## C18H20O8P2Pb in #5
r2SCAN+rVV10 results
E_hull: 160 meV atom⁻¹
atomisation energy per atom: 4.95 eV per atom
density: 2.22 g/cm3
ΔH_f (incl. SOC): -0.488 eV per atom

## LiOH in #129
r2SCAN+rVV10 results
remark: without LO-TO splitting
highest Γ-point phonon frequency: 3835 cm⁻¹
measured: highest zone-centre phonon = 3678 cm⁻¹ (powder, infrared absorption)